Simulation summary

Crystal & Symmetry & System & Method & MLIP-BTE ⟨κ_lat⟩ at 300 K [W/m-K] & Lattice thermal conductivity (LTC) along the highest-LTC direction, MLFF-based BTE, 300 K [W/m-K] & LTC in the most thermally resistive direction at 300 K from the phonon Boltzmann equation with MLIP force constants [W/m-K] & Lattice thermal conductivity anisotropy ratio κ_max/κ_min at 300 K (BTE, machine-learned potential) & κL,avg (300 K, isotopically pure, BTE, MLIP) [W/m-K] & avg. phonon linewidth/frequency (300 K, BTE, ML potential) [%] & experiment \\
\hline
orthorhombic CaO3Ti & - & temperature: 300 & Boltzmann equation in PET-MAD, on a structure that the potential relaxed and DFT didn't & 4.54 & 4.68 & 4.39 & 1.07 & 4.55 & 4.60 & thermal conductivity 0.0439 W/(cm K) (335.2 K) \\
ordered Sr0.5Ca0.5S & No. 166 & temperature: 300 & Boltzmann equation in PET-MAD, on a structure that the potential relaxed and DFT didn't & 7.79 & 8.13 & 7.11 & 1.14 & 7.94 & 1.14 & - \\
Cu2O4Pb & No. 88 & temperature: 300, grain: 50 & Boltzmann equation in PET-OMat, on a structure that the potential relaxed and DFT didn't & 3.22 & 3.70 & 2.99 & 1.24 & 3.24 & 2.26 & - \\
AlO4Ta & No. 109 & temperature: 300 & Boltzmann equation in PET-MAD, on a structure that the potential relaxed and DFT didn't & 10.49 & 13.34 & 9.06 & 1.47 & 10.49 & 1.87 & AlO4Ta (C2/m): thermal conductivity 3.9 W/(m K) (polycrystal, 94.5% dense, 298 K, laser flash with DSC heat capacity) \\
Ag2Ga2TeS3 & C2 & temperature: 300 & Boltzmann equation in PET-MAD, on a structure that the potential relaxed and DFT didn't & 0.68 & 0.74 & 0.65 & 1.14 & 0.68 & 4.43 & - \\
CsIn2P3Zn & No. 40 & temperature: 300 & Boltzmann equation in PET-MAD, on a structure that the potential relaxed and DFT didn't & 5.14 & 6.07 & 4.54 & 1.34 & 5.17 & 1.35 & - \\
Al2GaKP4Sn & No. 156 & temperature: 300 & Boltzmann equation in PET-MAD, on a structure that the potential relaxed and DFT didn't & 10.68 & 14.69 & 2.67 & 5.51 & 11.08 & 0.67 & - \\
Cd2MgSb6 & No. 98 & temperature: 300 & Boltzmann equation in PET-MAD, on a structure that the potential relaxed and DFT didn't & 1.30 & 1.67 & 1.11 & 1.50 & 1.31 & 2.49 & - \\
B6Fe4O13 & No. 217 & temperature: 300, grain: 20 & Boltzmann equation in PET-OMat, on a structure that the potential relaxed and DFT didn't & 17.10 & 17.10 & 17.10 & 1.00 & 17.25 & 1.01 & - \\
NaO4TlZn3 & No. 14 & temperature: 300 & Boltzmann equation in PET-MAD, on a structure that the potential relaxed and DFT didn't & 0.84 & 0.97 & 0.76 & 1.28 & 0.84 & 5.41 & - \\
LiCoSiO4 & P4122 & temperature: 300 & Boltzmann equation in PET-MAD, on a structure that the potential relaxed and DFT didn't & 35.73 & 35.87 & 35.44 & 1.01 & 36.17 & 0.41 & - \\
Cu2AlBS4 & I-4 & temperature: 300 & Boltzmann equation in PET-MAD, on a structure that the potential relaxed and DFT didn't & 6.06 & 6.62 & 5.78 & 1.15 & 6.11 & 2.40 & - \\